Simulation summary

formula & space group & system & method & remark & result & experiment \\
\hline
ZnCa$_{2}$N$_{2}$ & I4/mmm & - & PET-OMat-S (machine-learned potential) & - & mean lattice thermal conductivity at 300 K 9.157 W/(m K); lattice thermal conductivity across the c axis at 300 K 8.477 W/(m K); lattice thermal conductivity along the c axis at 300 K 10.52 W/(m K); mean lattice thermal conductivity at 300 K with a single isotope of each element 9.666 W/(m K) & - \\
crystal of MoS$_{2}$ grown at anion share 0.7 and a temperature of 1100 °C, with niobium doping of 10^20.51 per cm³ & - & - & HSE06 with charged-cell correction & - & acceptor level 0.167 eV & - \\
Mn3CAs & I4/mcm & - & DFT-r2SCAN & - & formation energy -0.2 eV per atom & - \\
SnGe$_{3}$Si$_{4}$C$_{8}$ & R3m & - & DFT-PBEsol & - & volume 12 Å³ per atom & - \\
Hg$_{2}$Pt$_{4}$Si & P4/mmm & - & r2SCAN with the coupling to phonons & - & Sommerfeld coefficient γ in r2SCAN 5.47 mJ/(mol K²) & - \\
BaZnGe & P63/mmc & - & DFT-r2SCAN & - & density 5.52 g/cm³; energy above competing phases -51 meV/atom; cohesive energy 3.05 eV/atom; states at Fermi level 0.18 per eV per atom & - \\
cubic perovskite BaLiF$_{3}$ & - & - & DFT-PBEsol & - & lattice constant a 3.955 Å; density 5.403 g/cm³; mean distance to the nearest neighbour 2.141 Å; shortest distance from F to its first shell of neighbours 1.977 Å; longest distance from F to its first shell of neighbours 1.977 Å & a = 3.996 Å (inverse cubic perovskite, X-ray powder diffraction), density = 5.237 g/cm³ (cubic, 293 K, X-ray density) \\
BaKAs & P4/nmm & - & DFT-PBE & - & magnetic moment 0.0 μB per atom & - \\
Mg2CoO3 & Immm & gap: HSE06, wavelength: 400, thickness: 500 & r2SCAN+U with independent particles and HSE06's gap & - & electronic permittivity by independent particles 3.36 & - \\
NaTl2NbTe4 & I-42m & - & r2SCAN+rVV10 & - & volume 34 Å³ per atom & - \\
Pt$_{2}$Si$_{3}$ & P6$_{3}$/mmc & (0001) face, film 18.2 angstroms in thickness & DFT-PBE & - & density of states within about 0.2 eV of the Fermi level 0.317 states/eV per atom & - \\
AlAgTe$_{2}$ & I$\bar{4}$2d & - & GLLB-SC & - & computed band gap 2.3 eV & band gap = 2.3 eV \\
spinel Al$_{2}$CdSe$_{4}$ & - & - & DFT-HSE06 & - & computed band gap 2.4 eV & Al2CdSe4 (I-4): band gap = 3.07 eV (single crystal, 85 K, transmittance and reflectance) \\
ordered Sc$_{0.75}$In$_{0.25}$N & Pm$\bar{3}$m & - & MACE-MPA-0 (machine-learned potential) & - & shear modulus (Hill average) 141.6 GPa; Young's modulus (Hill average) 340.3 GPa; elastic constant C11 361.5 GPa; elastic constant C12 104.4 GPa; elastic constant C44 151.0 GPa; Poisson's ratio (Hill average) 0.202 & - \\
GdNi2B2C & I4/mmm & - & DFT-r2SCAN & the magnetic order is undecided & magnetic moment 1.2 μB per atom & saturation moment per atom = 1.2 μB (single crystal, in a saturating field, 1.5 K, extraction magnetometry) \\
face-centered cubic Pt & - & [110], [001] shear strain component = +2.4% & DFT-PBEsol & - & electron-phonon coupling constant λ 0.548; electrons' mean free path at 300 K 5.931 nm & unstrained Pt (Fm-3m): electron–phonon coupling constant = 0.6 (empirical, from tunnelling, Tc and specific heat) \\
ordered Sn$_{0.5}$Si$_{0.5}$C & P$\bar{4}$m2 & +1% biaxial strain parallel to (100) & DFT-PBEsol & - & volume 13 Å³ per atom & - \\
ordered Ga$_{0.5}$Al$_{0.5}$N & R$\bar{3}$m & [0001] axis strained by +1.6%, remaining dimensions unchanged & DFT-PBE & - & energy relative to the unstrained cell 3.858 meV/atom; uniaxial stress, positive in tension 8.696 GPa & - \\
Pb$_{2}$La & Cmmm & - & linear response in PBEsol & - & electron-phonon coupling λ 0.47 & - \\
VBO$_{4}$ & I4$_{1}$/amd & - & a learned potential, Reuss's bound at 300 K, on a structure that the potential relaxed and DFT didn't & - & Reuss bulk modulus at 300 K by a learned potential 263.8 GPa & - \\
Fe$_{6}$SiAs$_{2}$ & P$\bar{6}$2m & - & DFT-PBE & - & formation energy -0.2 eV per atom & - \\
L12 Rh$_{3}$Th & - & (110) face & DFT-PBE & - & work function 3.9 eV & - \\
Rb2Au3Bi & R3m & - & DFT-PBE & - & density 7.69 g/cm³; energy above competing phases 37 meV/atom; cohesive energy 2.50 eV/atom; states at Fermi level 0.09 per eV per atom & - \\
hexagonal Li$_{3}$P & - & +1.5% biaxial strain parallel to (11$\bar{2}$0) & DFT-PBEsol & - & electron effective mass 0.29 electron masses & - \\